First-principles data

Compound, Symmetry, Case, Method, Remark, Computed band gap E_g [eV], experiment
SnSr₆O₈, Fm3̄m, -, DFT-HSE06, -, 4.0, -
RuAsS, P2₁, -, TM, -, 1.1, "RuAsS (arsenopyrite type, P21/c): optical gap 1.2 eV (298 K, approximate, diffuse reflectance)"
FeNa₄H₆, P4/mnc, -, DFT-HSE06, -, 3.3, -
V₆NaO₁₁, Cmc2₁, -, DFT-HSE06, -, 1.4, -
Ti₂AlSr₃O₉, P3̄m1, -, DFT-r2SCAN, -, 0.0, -
Sc5GaSn3, P63/mcm, -, DFT-r2SCAN, -, 0.0, -
CuPt-ordered In₂AsSb, -, -, LDA (VWN), -, 0.0, "InAs0.50Sb0.50 (alloy, zinc blende, F-43m): band gap 0.11 eV (film, 5 K, magneto-infrared transmission)"
PdSCl₄, C2/c, -, r2SCAN+rVV10, -, 0.3, -
Ga₂Os, Fddd, "(001) slab, 8.7 Å thick film", HISS, -, 0.0, -
Bi₂RhBa₅, Pbam, -, r2SCAN+rVV10, -, 0.0, -
BaBS₃, P1, -, DFT-HSE06, -, 2.6, -
Zn₆Se₅O, Pm, -, DFT-PBEsol, doubtful: the gap is so narrow that the bands may be crossed or inverted, 0.1, -